First-principles data

Within r2SCAN with HSE06 band edges, crystalline IrMo on an a-ZrO₂ substrate, interfacial oxygen 7 nm⁻² (remark: a learned potential made the glass; doubtful) is found to have a p-type SBH of 2.687 eV.

DyErSe₂Br₂ (space group Pmm2) was studied in r2SCAN+rVV10 (remark: 4f levels left out), where its E_above_hull equals 1 meV atom⁻¹ and its ρ_calc equals 5.96 g/cm3.

B2Cl3I3 (space group Pm) (at 1.5 GPa) was studied in GW (G₀W₀@HSE06), where its calculated band-gap energy equals 5.4 eV.

Ba₂CaWO₆ (barium calcium tungstate) (space group C2/m) was studied in r2SCAN, where its ⟨ε∞⟩ equals 4.176 and its static refractive index n(0) averaged over directions equals 2.043.

LaTi₂Ir₂ (space group Fmmm) was studied in LDA, where its density of states N(E) averaged over approximately EF ± 0.4 eV equals 0.904 states/eV per atom.

Within r2SCAN+rVV10, Rb₂PbPdBr₆ (space group Fm3̄m) is found to have a net magnetization of 0.0 μB/atom.

Within r2SCAN+D3(BJ), SrS₃ (strontium trisulfide) (space group P4̄2₁m) is found to have a hole effective mass mh* harmonically averaged over directions of 1.298 m₀.

NiAuAs2 (space group P-3m1) was studied in r2SCAN, where its electronic density of states N(EF) with SO coupling equals 0.39 per eV per atom.

BiZrO₄ (space group P1̄) was studied in G₀W₀@r2SCAN, where its calculated G₀W₀ quasiparticle band gap equals 2.35 eV.

ordered BeSe₀.₅S₀.₅ (space group P4̄m2) was studied in G₀W₀@HSE06, where its minimum direct energy gap Eg from HSE06-based G₀W₀ equals 4.59 eV and its excess of the smallest direct quasiparticle bandgap over the fundamental one in one-shot GW from HSE06 equals 0.22 eV.

SrMgC₂O₆ (space group R3̄) ((0001) biaxial strain, ε = -1%) was studied in r2SCAN (remark: without LO-TO splitting), where its highest Γ-point phonon frequency equals 1460 cm⁻¹.

P-3m1 PtSe2(0001) on Fm-3m Na2Te(111) was studied in r2SCAN+rVV10 (remark: this method failed a lab check: work of separation), where its work of separation equals 0.294 J/m².

Within r2SCAN, RhPtZn₄ (space group C2/m) is found to have a modulus of rigidity of 48.6 GPa, an E-modulus of 132 GPa, a Poisson ratio (ν) of 0.36, a ρ_calc of 11.2 g/cm3, a bulk modulus (K) of 159 GPa and a universal anisotropy of 1.9.

CoV₄S₈ (space group P6₃/mmc) was studied in r2SCAN, where its Co 3d orbital occupancy per atom equals 7.5, its occupied Co 3d band centre relative to EF equals -2.72 eV, its V 3d orbital occupancy per atom equals 3.9, its occupied V 3d band centre relative to EF equals -2.54 eV, its S 3p orbital occupancy per atom equals 4.5 and its occupied S 3p band centre relative to EF equals -3.85 eV.

BaCu₆Te₆S (space group P2) was studied in r2SCAN, where its second-order elastic constant C11 equals 84.5 GPa, its second-order elastic constant C12 equals 38.6 GPa, its second-order elastic constant C13 equals 41.6 GPa, its second-order elastic constant C22 equals 83.1 GPa, its second-order elastic constant C23 equals 39.2 GPa and its second-order elastic constant C33 equals 83.0 GPa.

Y₃InN₄ (space group P2/c) was studied in r2SCAN, where its ρ_calc equals 6.41 g/cm3, its energy above the convex hull of competing phases equals 55 meV atom⁻¹ and its cohesive energy (E_coh) equals 5.68 eV atom⁻¹.

LiIO3 (space group P63) (+0.8% biaxial strain in the (0001) plane) was studied in SCAN+rVV10, where its mean atomic volume equals 13 Å³/atom. In the lab, unstrained LiIO3 (P63) shows a volume of 13.44 Å³/atom (diffraction).

CsSbO(OH)₄ (space group P1̄) was studied in r2SCAN, where its E_above_hull equals 0.0 meV atom⁻¹, its cohesive energy (E_coh) equals 3.84 eV atom⁻¹, its ρ_calc equals 4.08 g/cm3 and its formation energy per atom including spin-orbit coupling equals -1.400 eV atom⁻¹.

Be₂CuAlTe₄ (space group I4̄2m) was studied in PBEsol, where its εs equals 10.

Within LDA, Sr₂Zn₃InGe₄ (space group P4̄m2) is found to have a density of states N(E) averaged over approximately EF ± 0.4 eV of 0.255 states/eV per atom.

NiGe(101)/Ge(111) interface with Al substituted for Ge (impurity sheet density 1.79×10¹⁴ cm⁻²) was studied in r2SCAN (remark: an idealized interface; this method failed its lab check), where its barrier height for electrons (ΦB,n) equals 0.28 eV and its ΦBp equals 0.08 eV.

Within r2SCAN, Ta₂PdSb₃ (space group P4̄m2) is found to have a length of lattice vector a of 3.825 angstrom, a length of lattice vector c of 8.340 angstrom, a ρ_calc of 11.34 g/cm3, a nearest-neighbor distance averaged over all atoms of 2.826 angstrom and an average nearest-neighbor distance around Ta (CN = 9) of 2.903 angstrom.

Within r2SCAN+rVV10, Sr6WO6F6 (space group R-3) is found to have a mean atomic volume of 16 Å³/atom.

Within r2SCAN-L, MnRhPtSn (space group F4̄3m) is found to have a density of states N(E) averaged over approximately EF ± 0.2 eV of 0.736 states/eV per atom, a mean magnitude of the group velocity on the Fermi surface of 4.476 10⁵ m/s, a spin polarisation near the Fermi level of -32.91 % and a maximum atom-resolved spin moment of 3.966 Bohr magnetons.

LiTlDyCl₅ (space group C2/c) was studied in r2SCAN+rVV10 shifted to the HSE06 gap, where its RI at 589 nm (13° from the c axis) equals 1.78, its n (E ∥ b, λ = 589 nm) equals 1.84 and its refractive index at 589 nm for light polarized at 33° to a equals 1.85.

Within r2SCAN, a neutral In vacancy in Pd3In (space group Pm-3m) (In-rich) is found to have a formation energy before relaxation of 3.50 eV.

Within r2SCAN+rVV10, PdPaF₆ (space group P1̄) is found to have a formation energy from the elements of -3.2 eV atom⁻¹.

Within r2SCAN, Cu2HgMnSe4 (space group I-42m) is found to have a copper site moment of -0.25 Bohr magnetons, a manganese site moment of 3.85 Bohr magnetons and a selenium site moment of -0.12 Bohr magnetons.

Fe₂Rh₆B (space group Fm3̄m) was studied in r2SCAN, where its mean Bader atomic volume of iron equals 10.7 Å^3, its mean Bader atomic volume of rhodium equals 15.2 Å^3 and its mean Bader atomic volume of boron equals 5.1 Å^3.

CoP (cobalt monophosphide) (space group Pnma) was studied in r2SCAN, where its average frequency weighted by the Co partial VDOS equals 222 cm⁻¹ and its average frequency weighted by the P partial VDOS equals 327 cm⁻¹.

Within r2SCAN+rVV10, C₃₂H₂₆O₆ (space group P1̄) is found to have an E_above_hull of 215 meV atom⁻¹, a cohesive energy (E_coh) of 5.23 eV atom⁻¹ and a ρ_calc of 1.48 g/cm3.

Within r2SCAN+rVV10, the (0 0 1) BaYSbS surface (space group P4/nmm) is found to have a surface energy of 0.4 J/m².